First-principles data

When MoAgLiO₄ in I4̄ is calculated with HSE06+BSE, the binding energy E_bind of the lowest momentum-direct exciton is 1.373 eV, the lowest optically allowed excitonic transition energy is 3.070 eV and the index of refraction at 589 nm (excitons included) is 2.058. When a free-standing 2D crystal of ZrSHBr in R3m (1 layer) is calculated with HSE06+BSE, the binding energy E_bind of the lowest momentum-direct exciton is 0.902 eV and the lowest optically allowed excitonic transition energy is 2.098 eV. When Al₂O₃ in Cmc2₁ (+2% biaxial strain in the (001) plane) is calculated with HSE06+BSE, the binding energy E_bind of the lowest momentum-direct exciton is 0.934 eV, the lowest optically allowed excitonic transition energy is 4.898 eV and the index of refraction at 589 nm (excitons included) is 1.651. In the lab, unstrained Al2O3 (R-3c) shows an exciton binding of 0.13 eV (from a model of the critical points, by vacuum ultraviolet spectroscopy). In the lab, unstrained Al2O3 (corundum, R-3c) shows a refractive index of 1.77 (298 K). When HfP₂O₆F₂ in P3̄m1 is calculated with G0W0+BSE, the binding energy E_bind of the lowest momentum-direct exciton is 1.440 eV and the index of refraction at 589 nm (excitons included) is 1.612. When orthorhombic tridymite (SiO2) in C2221 (-0.8% uniaxial strain along [100]) is calculated with HSE06+BSE, the binding energy E_bind of the lowest momentum-direct exciton is 1.323 eV and the index of refraction at 589 nm (excitons included) is 1.531. Measurements on unstrained SiO2 (tridymite) find a refractive index of 1.47 (average). Measurements on unstrained SiO2 (α-quartz, P3121) find an exciton binding energy of 0.6 eV (single crystal, approximate, absorption edge minus first exciton peak). We ran HSE06+BSE on Ta₂MgO₆ in P4₂/mnm (+1.5% uniaxial strain along [110]) and found that its binding energy E_bind of the lowest momentum-direct exciton is 0.443 eV and its index of refraction at 589 nm (excitons included) is 2.319. Experimentally, unstrained Ta2MgO6 (P42/mnm) has a refractive index of 2.07 (in the basal plane, direct focusing in a polarizing microscope). We ran HSE06+BSE on C₂BrNO in P1̄ and found that its binding energy E_bind of the lowest momentum-direct exciton is 3.789 eV and its lowest optically allowed excitonic transition energy is 2.433 eV. We ran HSE06+BSE on TaLi₃Se₄ in P4̄3m and found that its binding energy E_bind of the lowest momentum-direct exciton is 1.721 eV and its lowest optically allowed excitonic transition energy is 2.444 eV. We ran HSE06+BSE on AlGaB₂N₄ in R3m and found that its binding energy E_bind of the lowest momentum-direct exciton is 0.435 eV, its lowest optically allowed excitonic transition energy is 4.404 eV and its index of refraction at 589 nm (excitons included) is 2.227. We ran HSE06+BSE on a free-standing 2D crystal of Zn₂PbSrO₂S₂ in P3m1 (1 layer) and found that its binding energy E_bind of the lowest momentum-direct exciton is 0.537 eV. We ran HSE06+BSE on YNaO₂ in R3̄m and found that its binding energy E_bind of the lowest momentum-direct exciton is 0.825 eV, its lowest optically allowed excitonic transition energy is 5.266 eV and its index of refraction at 589 nm (excitons included) is 1.963. When MoLiKO₄ in I4̄ (on the lattice of KLiCrO4) is calculated with HSE06+BSE, the binding energy E_bind of the lowest momentum-direct exciton is 3.341 eV, the lowest optically allowed excitonic transition energy is 3.230 eV and the index of refraction at 589 nm (excitons included) is 1.720. When AuAlS2 in P42/m is calculated with HSE06+BSE, the binding energy E_bind of the lowest momentum-direct exciton is 1.075 eV, the lowest optically allowed excitonic transition energy is 4.132 eV and the index of refraction at 589 nm (excitons included) is 2.217. We ran HSE06+BSE on RbCuCl2 in C2/m and found that its binding energy E_bind of the lowest momentum-direct exciton is 2.658 eV and its lowest optically allowed excitonic transition energy is 3.680 eV. When Li3HF2 in Immm is calculated with HSE06+BSE, the binding energy E_bind of the lowest momentum-direct exciton is 1.729 eV, the lowest optically allowed excitonic transition energy is 5.634 eV and the index of refraction at 589 nm (excitons included) is 1.688. We ran HSE06+BSE on BaO₂ in Pa3̄ and found that its binding energy E_bind of the lowest momentum-direct exciton is 2.119 eV and its lowest optically allowed excitonic transition energy is 2.328 eV. We ran HSE06+BSE on pyrophyllite dehydroxylate (Al₂Si₄O₁₁) and found that its binding energy E_bind of the lowest momentum-direct exciton is 1.286 eV, its lowest optically allowed excitonic transition energy is 4.867 eV and its index of refraction at 589 nm (excitons included) is 1.563. We ran G0W0+BSE on KN₃ in R3̄m and found that its binding energy E_bind of the lowest momentum-direct exciton is 4.040 eV, its lowest optically allowed excitonic transition energy is 6.424 eV and its index of refraction at 589 nm (excitons included) is 1.522. When NbTaCa₂O₇ in Cm is calculated with G0W0+BSE, the binding energy E_bind of the lowest momentum-direct exciton is 1.755 eV, the lowest optically allowed excitonic transition energy is 5.597 eV and the index of refraction at 589 nm (excitons included) is 1.852. We ran HSE06+BSE on AgTlGeF6 in P312 (-4.5% biaxial strain in the (0001) plane, other dimensions held) and found that its binding energy E_bind of the lowest momentum-direct exciton is 1.994 eV and its index of refraction at 589 nm (excitons included) is 1.713. We ran G0W0+BSE on ferroelectric NbLiO₃ (+1% biaxial strain in the (11-20) plane) and found that its binding energy E_bind of the lowest momentum-direct exciton is 0.684 eV, its lowest optically allowed excitonic transition energy is 5.179 eV and its index of refraction at 589 nm (excitons included) is 2.261. Measurements on unstrained NbLiO3 (R3c) find a refractive index of 2.29 (at 600 nm). When anatase TiO₂ (+1.5% uniaxial strain along [110], other dimensions held) is calculated with HSE06+BSE, the binding energy E_bind of the lowest momentum-direct exciton is 0.364 eV, the lowest optically allowed excitonic transition energy is 3.532 eV and the index of refraction at 589 nm (excitons included) is 2.591. Experimentally, TiO2 (I41/amd) has an exciton binding of 0.18 eV (for the direct exciton, relative to the direct gap, at 20 K, by photoemission and ellipsometry, on an n-doped single crystal). Experimentally, unstrained TiO2 (anatase, I41/amd) has a refractive index of 2.554 (at 589 nm). We ran HSE06+BSE on ZrMgO₃ in R3c and found that its binding energy E_bind of the lowest momentum-direct exciton is 0.849 eV, its lowest optically allowed excitonic transition energy is 5.623 eV and its index of refraction at 589 nm (excitons included) is 2.108. When TaScCa₂O₆ in I4/m is calculated with HSE06+BSE, the binding energy E_bind of the lowest momentum-direct exciton is 0.422 eV and the index of refraction at 589 nm (excitons included) is 2.193. When CaTiO3 in R-3 is calculated with G0W0+BSE, the binding energy E_bind of the lowest momentum-direct exciton is 0.952 eV, the lowest optically allowed excitonic transition energy is 4.878 eV and the index of refraction at 589 nm (excitons included) is 2.146. Measurements on CaTiO3 (perovskite, Pnma) find a refractive index of 2.34 (at 589 nm). We ran HSE06+BSE on CdGeMg2O4 in Pmm2 and found that its binding energy E_bind of the lowest momentum-direct exciton is 0.377 eV, its lowest optically allowed excitonic transition energy is 1.542 eV and its strong-absorption edge at α = 10 × 10⁴ cm⁻¹ is 1.473 eV. We ran HSE06+BSE on scheelite-type MoCaO₄ (+1% uniaxial strain along [001]) and found that its binding energy E_bind of the lowest momentum-direct exciton is 1.390 eV, its lowest optically allowed excitonic transition energy is 3.836 eV and its index of refraction at 589 nm (excitons included) is 2.102. When unstrained MoCaO4 (powellite, tetragonal, I41/a) is measured, the refractive index is 1.974 (at 589 nm). When Si3TeO8 in C2 is calculated with HSE06+BSE, the binding energy E_bind of the lowest momentum-direct exciton is 1.667 eV, the lowest optically allowed excitonic transition energy is 3.877 eV and the index of refraction at 589 nm (excitons included) is 1.768. When SnH₃Cl in Cmc2₁ is calculated with HSE06+BSE, the binding energy E_bind of the lowest momentum-direct exciton is 1.104 eV, the lowest optically allowed excitonic transition energy is 4.966 eV and the index of refraction at 589 nm (excitons included) is 1.899. When HgBa₂O₂Br₂ in C2/m is calculated with HSE06+BSE, the binding energy E_bind of the lowest momentum-direct exciton is 1.288 eV, the lowest optically allowed excitonic transition energy is 4.530 eV and the index of refraction at 589 nm (excitons included) is 2.087. When cristobalite-type BAsO₄ (-1.2% biaxial strain in the (110) plane) is calculated with G0W0+BSE, the binding energy E_bind of the lowest momentum-direct exciton is 1.744 eV, the lowest optically allowed excitonic transition energy is 6.717 eV and the index of refraction at 589 nm (excitons included) is 1.713. As measured, unstrained BAsO4 (tetragonal, I-4) has a refractive index of 1.68 (at 589 nm). When C₆H₅FN₂ in P1̄ is calculated with HSE06+BSE, the binding energy E_bind of the lowest momentum-direct exciton is 2.305 eV and the lowest optically allowed excitonic transition energy is 2.997 eV.